Calculated properties

Calculations on HgGeN2 (Pna21) with DFT (r2SCAN) yield a lattice thermal conductivity along a at 300 K by the Boltzmann equation in r2SCAN of 4.09 W/(m K), a lattice thermal conductivity along b at 300 K by the Boltzmann equation in r2SCAN of 4.54 W/(m K), a lattice thermal conductivity along c at 300 K by the Boltzmann equation in r2SCAN of 4.50 W/(m K), a free path beyond which half of the heat is carried at 300 K by the Boltzmann equation in r2SCAN of 62.7 nm, a mean lattice thermal conductivity with one isotope of each element at 300 K by the Boltzmann equation in r2SCAN of 4.46 W/(m K) and a share of the heat-carrying phonons' scattering that is by four-phonon collisions at 300 K by the Boltzmann equation in r2SCAN of 19.0 %. Calculations on Na3UF7 (Cm) with r2SCAN+U yield a sizes of spin moments (with spin-orbit coupling, U) of 1.57 μB and a net spin moment (with spin-orbit coupling) of 1.90 μB per formula unit. With r2SCAN + SOC, we obtain for ScCuSi (P-62m) (remark: The undoped crystal's own electrons and holes change the coefficient by 10 μV/K or more up to 10²¹ per cm³ at 300 K, up to 10²¹ at 600 K and up to 10²¹ at 900 K, and the second set's often at heavier doping and lower temperature too. Those values, of which some even have their sign reversed, hang on the overlap, and on giving electrons and holes the same relaxation time. r2SCAN can close a real gap. HSE06 gives these bands no gap) a undoped Seebeck coefficient (300 K) of -8 μV/K, a undoped Seebeck coefficient (600 K) of -10 μV/K and a undoped Seebeck coefficient (900 K) of -4 μV/K. Calculations on lead selenide (PbSe) (Cmcm) with r2SCAN+rVV10 yield a hole mass (along a) of 0.15 m_e, a hole mass (along c) of 0.17 m_e and a hole mass (along b) of 2.6 m_e. Measurements on PbSe (Fm-3m) find a hole mass of 0.34 m_e (weighted average). With DFT (r2SCAN), we obtain for BaSr2MgSi2O8 (P-3m1) a formation energy of -3.3 eV/atom. Calculations on nickel selenate (NiSeO4) (Pmn21) with r2SCAN+U yield a field gradient Vzz (Ni) of 1.82 ×10²¹ V/m², a field gradient's asymmetry (Ni) of 0.16, a quadrupole coupling size (Ni) of 7.13 MHz, a highest NQR line (Ni) of 3.58 MHz, a field gradient Vzz (Se) of -5.59 ×10²¹ V/m² and a field gradient's asymmetry (Se) of 0.11. Calculations on YIr2In (P63/mmc) (+4.5% uniaxial strain parallel to [1-100]) with DFT (LDA) (remark: doubtful: the average over energy may be far from the value at the Fermi level itself, and can even change the other way) yield a density of states within about 0.2 eV of the Fermi level of 1.094 states/eV per atom. With DFT (r2SCAN), we obtain for Ag2Ta4O11 (R-3c) (at 300 kelvin) a frequency below which heat is carried (50%) of 88 cm-1 and a frequency below which heat is carried (90%) of 417 cm-1. With DFT (r2SCAN), we obtain for Ba8In3 (Pm-3m) a field gradient Vzz (Ba) of 8.29 ×10²¹ V/m², a field gradient's asymmetry (Ba) of 0.00, a quadrupole coupling size (Ba) of 47.3 MHz, a highest NQR line (Ba) of 23.7 MHz, a field gradient Vzz (In) of -3.52 ×10²¹ V/m² and a field gradient's asymmetry (In) of 0.00. Calculations on Zr3WN6 (Cmc21) (at 600 kelvin) with DFT (r2SCAN) yield a frequency below which heat is carried in 100 nm grains (50%) of 73 cm-1 and a frequency below which heat is carried in 100 nm grains (90%) of 346 cm-1. Calculations on MnPt3O8 (P2/m) with hybrid DFT (HSE06) yield a net magnetic moment of 0.1 μB/atom. With DFT (r2SCAN), we obtain for ScVO4 (P2/c) a quadrupole coupling size (V) of 8.21 MHz and a highest NQR line (V) of 1.75 MHz. Calculations on TiO2(101) (I41/amd)/foordite SnNb2O6(100) with r2SCAN+rVV10 yield a work of separation of 0.36 J/m², a shortest distance across of 2.53 Å and an interface dipole of 0.09 eV. Calculations on CaNb2O4 (Pbcm) with GW (G0W0@r2SCAN) yield a calculated band gap of 2.1 eV. Calculations on VB3 (R-3m) with DFT (r2SCAN) yield a colour CIELAB (L*) of 74, a colour CIELAB (a*) of 3, a colour CIELAB (b*) of 0.00 and a colour CIELAB (C*) of 3. With r2SCAN+rVV10, we obtain for K3Ca2USe6 (C2/m) an electron mass (along b) of 3.6 m_e, an electron mass (along a) of 8.3 m_e and an electron mass (normal to the ab plane) of 20 m_e. Calculations on RbNiCrF6 (P312) with r2SCAN+U yield an effective density of valence states at 300 K of 1.8e+21 per cm³, a distance to the next valence band of its spin of 0.01 eV and a distance to the valence top of the other spin of 1.09 eV. Calculations on Cu2Ag3Au4 (C2/m) with DFT (r2SCAN) yield a mean Bader basin volume (Cu) of 12.1 Å³, a mean Bader basin volume (Ag) of 15.5 Å³ and a mean Bader basin volume (Au) of 18.7 Å³. Calculations on BaLaCuTeSeS (Pnma) with r2SCAN+rVV10 yield a nearest neighbours (Cu–S) of 2.44 Å, a nearest neighbours (Cu–Se) of 2.49 Å, a nearest neighbours (Cu–Te) of 2.59 Å, a nearest neighbours (La–Se) of 3.01 Å and a nearest neighbours (Ba–S) of 3.24 Å. With r2SCAN+rVV10, we obtain for Hg2Zn3Te5 (I-42d) a formation energy of -0.4 eV/atom. With hybrid DFT (HSE06), we obtain for the F(Te) defect in CaAcAgTe3 (P21/m) (on the 2e position, fractional coordinates 0.57, 0.25, 0.34) a transition level above valence band (+1/0) of 1.45 eV and a transition level below conduction band (+1/0) of 0.03 eV. Calculations on NiSi2 (Fm-3m) (-2.25% biaxial strain in the (110) plane) with optB86b-vdW yield a lowest optical phonon at the zone centre (negative if imaginary) of 289.8 cm⁻¹. With HISS, we obtain for Sc2Zn3Ge (R-3m) a bulk modulus of 85 GPa. With DFT (r2SCAN), we obtain for Ba2MgAu4Si3 (P-4m2) an elastic constant (C11) of 125 GPa, an elastic constant (C12) of 46.2 GPa, an elastic constant (C13) of 62.6 GPa, an elastic constant (C33) of 108 GPa, an elastic constant (C44) of 43.6 GPa and an elastic constant (C66) of 26.9 GPa. Calculations on TlSb3F18 (P-3) with r2SCAN+rVV10 yield a mean Bader basin volume (Tl) of 13.1 Å³, a mean Bader basin volume (Sb) of 8.4 Å³ and a mean Bader basin volume (F) of 14.6 Å³. With DFT (r2SCAN), we obtain for a (010) slab of Zr2Al3 (Fdd2) (terminated by Zr over Al) a work function of 3.1 eV. Calculations on Mg5Pd4Cu (P4/mmm) with DFT (r2SCAN) (remark: elastically unstable) yield an elastic constant (C11) of 99.5 GPa, an elastic constant (C12) of 101 GPa, an elastic constant (C13) of 88.3 GPa, an elastic constant (C33) of 120 GPa, an elastic constant (C44) of 64.1 GPa and an elastic constant (C66) of 59.7 GPa. With DFT (r2SCAN), we obtain for L12 erbium trialuminide an interband ε2 (0.5 eV) of 4.2, an interband ε2 (0.75 eV) of 6.7, an interband ε2 (1 eV) of 12, an interband ε2 (1.25 eV) of 15, an interband ε2 (1.5 eV) of 16 and an interband ε2 (2 eV) of 34. Calculations on ZnCd4Se2S3 (C2) with DFT (r2SCAN) yield an onset of strong absorption (10 per μm) of 3.059 eV, a reflectance at 589 nm of 20.24 %, a refractive index at 589 nm of 2.613, an extinction coefficient at 589 nm of 0.224, a refractive index at 193 nm of 2.100 and an extinction coefficient at 193 nm of 1.835. With DFT (r2SCAN), we obtain for the (001) surface of V2CrGe (P42/mmc) (ending in V2Ge over Cr) a work function of 4.4 eV. With rVV10, we obtain for α-carbon tetrafluoride (under biaxial strain of +1.5% in the (001) plane) a volume of 13 Å³/atom. As measured, unstrained CF4 (C2/c) has a volume of 13.28 Å³/atom (diffraction). Calculations on a neutral F interstitial in Ca2CrPO7 (Cm) (33-atom cell) with PBEsol+DMFT yield a largest lasting moment of a d shell in the paramagnet of 1.042 μB and a largest instantaneous moment of a d shell of 1.824 μB.